r2SCAN+U predicts that Ac3NpO7 [Cmcm] has a volume of 17.6 Å³ per atom. DFT (r2SCAN) predicts that Sc3Ni2Zn3 [P-62m] has a volume of 16.5 Å³ per atom. DFT (r2SCAN) gives Tl2OsCl2F4 [C2/m] a volume of 22.5 Å³ per atom. PET-MAD-S 1.6 (machine-learned potential) predicts that ordered Sr0.25Ca0.75S [Cmmm] has a volume of 24.3 Å³ per atom. DFT (r2SCAN) predicts that AgRuTeO6 [P-31c] has a volume of 13.0 Å³ per atom. DFT (r2SCAN) predicts that Fe2Co3 [I4/mmm] has a volume of 11.3 Å³ per atom. Experimentally, ZnFeH4O2F5 (Imm2) has a volume of 10.05 Å³/atom (diffraction). r2SCAN+U gives ZnFeF5·2H2O [Imma] a volume of 10.0 Å³ per atom. rev-vdW-DF2 predicts that TaWZr2C4 [Pmm2] has a volume of 12.1 Å³ per atom.